Calculations on O interstitial migration in GaSb (zinc-blende, charge state 0) with RPA+ on HSE06's orbitals yield a three-dimensional diffusion barrier of 1.35 eV. Calculations on the (1 0 0) face of Cu2HfSi2 (#139) (film thickness 7.4 Å) with DFT-r2SCAN yield a DOS within ~0.2 eV of EF of 0.481 states/eV per atom. With DFT-r2SCAN, we obtain for Sc6BiSb2Se3 (C2/m) a cell volume per atom of 23.1 Å^3/atom. Calculations on BaCa2O5Rh (#71) with r2SCAN shifted to the HSE06 gap yield a lowest photon energy with direct absorption coefficient α_dir ≥ 10 μm⁻¹ of 1.72 eV and a theoretical maximum power conversion efficiency of a 0.5 μm thick solar cell from direct absorption of 27.7 %. With r2SCAN+rVV10, we obtain for amorphous Al85Sc15 oxynitride with 13% N (remark: a learned potential made the glass; this method failed its lab check; its conductivities tend to be low) a diffuson thermal conductivity (Allen-Feldman) at 300 K of 1.43 W/mK and a thermal diffusivity a (T = 300 K) of 0.585 mm²/s. With DFT-r2SCAN, we obtain for AcBrF2 (Cmcm) a b-axis electron effective mass of 0.33 m0, an electron effective mass along [100] of 0.43 m0 and an effective electron mass in the c direction of 0.50 m0. Calculations on the Ge1−xSnx (x = 0.09375)/Si interface on a (110) Si0.5Ge0.5 substrate with HSE06 with spin–orbit coupling yield a barrier height for electrons going from Ge0.90625Sn0.09375 to Si of -0.185 eV, a barrier height for holes going from Ge0.90625Sn0.09375 to Si of 1.02 eV, a calculated band gap Eg of Ge0.90625Sn0.09375 of 0.135 eV and a calculated band gap Eg of Si of 0.975 eV. With r2SCAN+rVV10, we obtain for Au4Ca3 (#148) a shear modulus μ of 19 GPa and a Young's modulus E of 52 GPa. Calculations on La4O12ThTi2 (#12) (spin-unpolarized) with DFT-r2SCAN yield a calculated VBM–CBM gap of 3.05 eV. With DFT-r2SCAN, we obtain for NbRh (#10) a worst-axis ρ0λ of 12.6 ×10⁻¹⁶ Ω m². Calculations on C10H12N4O (P2/c) with r2SCAN+rVV10 yield an E_form of -0.09 eV atom⁻¹. With DFT-r2SCAN, we obtain for Au6Ba2Ge (#164) a lightness in the CIE L*a*b* color space of 82, a color coordinate a* of -4, a b* value of 8 and a chroma C* of 9. With DFT-HSE06, we obtain for Ca3Cl8Pb (#166) a calculated direct band gap of 5.52 eV, a calculated Eg^SOC of 4.46 eV and a calculated lowest direct bandgap including spin-orbit interaction of 4.76 eV. Calculations on Er6I10Ni (#2) with r2SCAN+rVV10 shifted to the HSE06 gap (remark: 4f levels left out) yield a calculated absorption onset relative to the band gap of 0.16 eV, a lowest photon energy with direct absorption coefficient α_dir ≥ 10 μm⁻¹ of 1.37 eV, an α_direct at λ = 589 nm of 13 per μm and a theoretical maximum power conversion efficiency of a 0.5 μm thick solar cell from direct absorption of 27.1 %. With r2SCAN+rVV10 with HSE06 band edges, we obtain for a Vac(K) center in At5Br3K8 (#166) (Wyck. 18h, x/a = 0.16, y/b = 0.84, z/c = 0.59) an ε(0/-) − Ev of 1.62 eV and an Ec − ε(0/-) of 2.39 eV. Calculations on FeGe(OH)6 (P1) with HSE06+D3 (remark: D3 may have made this false) yield a bulk modulus B0 of 89 GPa. As measured, FeGe(OH)6 (tetragonal stottite, P42/n) has a bulk modulus of 78.4 GPa (single crystal, 300 K, high-pressure single-crystal X-ray diffraction).